First-principles data

At the r2SCAN+rVV10 level, C₁₀H₈BrNO₃ (space group P2₁) shows a cell volume per atom of 10 Å³ per atom. In experiments on it, the volume is 10.64 Å³/atom (100 K, diffraction).
According to r2SCAN+rVV10, La₃PuRb₃S₈ (space group R3̄m) has a cell volume per atom of 32 Å³ per atom.
At the r2SCAN+U+rVV10 level, K3MnCl6 (space group P21/c) shows a cell volume per atom of 27 Å³ per atom.
According to DFT-PBEsol, Ni2CoSn (space group F-43m) has a cell volume per atom of 12 Å³ per atom.
According to DFT (r2SCAN), vanadium diphosphide (space group C2/m) has a cell volume per atom of 14 Å³ per atom.
At the DFT (r2SCAN) level, β-hafnium molybdate (space group C2/c) shows a cell volume per atom of 13 Å³ per atom.
According to DFT (r2SCAN), BePbSb₂ (space group I4̄2d) ((100)-plane biaxial strain: +2%) has a cell volume per atom of 30 Å³ per atom.
At the DFT (r2SCAN) level, Co₆La₁₂Pt (space group Im3̄) shows a cell volume per atom of 27 Å³ per atom.
At the r2SCAN+rVV10 level, a disordered solid solution of Au₀.₁₁₁Bi₁.₈₈₉Se₃ (space group R3̄m) (remark: The cell didn't keep the structure that is given, since its atoms moved up to 1.3 Å from their sites, so its values are those of a distorted form) shows a cell volume per atom of 29 Å³ per atom.
At the DFT-PBEsol level, As₃Ga₃In₂Sb₂ (space group R3m) shows a cell volume per atom of 27 Å³ per atom.
At the DFT (r2SCAN) level, Ge₄Ir₃Zr (space group Pm) shows a cell volume per atom of 17 Å³ per atom.
At the DFT (r2SCAN) level, Ga₂GeMn₃Pd₂Rh₄ (space group P2₁/m) shows a cell volume per atom of 14 Å³ per atom.
At the DFT-PBEsol level, Ca₄Sr₃Zn (space group P4/mmm) shows a cell volume per atom of 40 Å³ per atom.
According to DFT (r2SCAN), FeRu₅ (space group Amm2) has a cell volume per atom of 13 Å³ per atom.
According to r2SCAN+rVV10, PaRb₃Se₈U₃ (space group R3̄m) has a cell volume per atom of 34 Å³ per atom.
According to DFT (r2SCAN), P₅Ta₂ (space group Pnma) has a cell volume per atom of 16 Å³ per atom.
According to hybrid DFT (HSE06), CaNa₂Nb₂O₈Ta₂ (space group Amm2) has a cell volume per atom of 12 Å³ per atom.
According to SevenNet-l3i5 (machine-learned potential), ErOCl (space group P4/nmm) has a cell volume per atom of 17 Å³ per atom.
According to r2SCAN+D3(BJ)-ATM, AlBa₃FO₄ (space group I4/mcm) has a cell volume per atom of 17 Å³ per atom.
According to DFT (r2SCAN), Co₆PdRh (space group P6̄m2) has a cell volume per atom of 12 Å³ per atom.
At the rVV10 level, SeSnTe₇Zr₃ (space group Pm) shows a cell volume per atom of 32 Å³ per atom.
At the DFT-PBEsol level, Na₂S₄SbY (space group P2/m) shows a cell volume per atom of 22 Å³ per atom.
At the DFT (r2SCAN) level, Ge₂HfNbTa₂ (space group Cmcm) (at a pressure of 10 GPa) shows a cell volume per atom of 17 Å³ per atom.
At the r2SCAN+U level, CrMg₇Mo₁₆O₃₂ (space group I222) shows a cell volume per atom of 12 Å³ per atom.
At the DFT-PBEsol level, ordered HgS₀.₇₅Se₀.₂₅ (space group P3m1) shows a cell volume per atom of 26 Å³ per atom.
According to DFT (r2SCAN), NdNiSn (space group Pnma) has a cell volume per atom of 22 Å³ per atom. In experiments on it, the volume is 21.29 Å³/atom (diffraction).
At the hybrid DFT (HSE06) level, GePb₃Se₄ (space group P4/mmm) shows a cell volume per atom of 28 Å³ per atom.
At the DFT (r2SCAN) level, Au₄C₃Ti₄ (space group R3̄m) shows a cell volume per atom of 14 Å³ per atom.
At the PET-OMat-S (machine-learned potential) level, LaPbRuSi (space group P2₁/m) shows a cell volume per atom of 23 Å³ per atom.
According to HISS, Ga₂NiRh₃ (space group Cmmm) has a cell volume per atom of 13 Å³ per atom.
According to DFT (r2SCAN), GaMoSi₅W₂ (space group C2) has a cell volume per atom of 14 Å³ per atom.
According to DFT (r2SCAN), CuYZr (space group C2/m) has a cell volume per atom of 22 Å³ per atom.